Calculated properties

compound	space group	system	theory	remark	result	lab value
Cs₂Cu₂SnS₄	Fddd	-	r2SCAN	-	E_form -0.85 eV atom⁻¹	-
SrLaCuTe₃	Pnma	-	HSE06	-	calculated band gap 1.38 eV	-
Ba₂PtZrO₆	Fm-3m	Pt antisite on the Zr site	r2SCAN with HSE06 band edges	further charges may be stable	(2-/3-) triple acceptor level above the valence band 2.71 eV; (2-/3-) triple acceptor level below the conduction band 0.60 eV	-
Sr₂EuTaO₆	R-3	-	HSE06	-	calculated band gap 3.85 eV	-
ScGa₄N₅	P3m1	-	r2SCAN	-	ρ_calc 5.73 g/cm^3; E_compound − E_competing phases 33 meV per atom; atomization energy per atom 4.86 eV atom⁻¹; density of states at the Fermi energy 0.05 per eV per atom	-
Y₃V₂N₆	I4/mmm	-	r2SCAN	-	reflectivity at 450 nm 40 %; reflectivity at 550 nm 38 %; reflectivity at 633 nm 36 %; reflectivity at 650 nm 36 %	-
HfZr₃O₈	P1	-	r2SCAN	-	hole Fröhlich coupling constant 3.29; polaron binding energy Ep (holes) 268 meV; effective LO phonon energy ħω_LO 78 meV	-
Hf₄ZnC₂P	P-6m2	-	r2SCAN	-	CIE L* 67; colour parameter a* -5; b* -4; C* 7	-
Ti₅Mn	P4/mmm	-	r2SCAN	-	E_form 0.02 eV atom⁻¹	-
chalcopyrite ZnSnAs₂	-	ε_biax = -1% in the (001) plane	LDA	doubtful: the gap is so narrow that the bands may be crossed or inverted	calculated direct gap Eg,dir 0.064 eV	unstrained ZnSnAs2 (I-42d): band gap = 0.7 eV (polycrystal, thermal gap from Arrhenius slope of high-temperature conductivity)
ScTiCu₄ZnAl	P4/mmm	-	r2SCAN	-	size of the Ti NMR quadrupolar coupling CQ 1.83 MHz; highest nuclear quadrupole resonance frequency of titanium 0.392 MHz; principal component of the electric field gradient at the copper site 0.37 ×10²¹ V/m²; Cu-site field-gradient asymmetry parameter 0.52; size of the Cu NMR quadrupolar coupling CQ 1.97 MHz; highest nuclear quadrupole resonance frequency of copper 1.03 MHz	-
BaHgSn2Cl8	P-1	119Sn Mössbauer spectrum	r2SCAN+rVV10	-	isomeric shift of Sn referred to CaSnO₃ or SnO₂ 3.91 mm/s; Sn quadrupole splitting 1.02 mm/s; principal component of the electric field gradient at the tin site -12.2 ×10²¹ V/m²; Sn-site field-gradient asymmetry parameter 0.21	-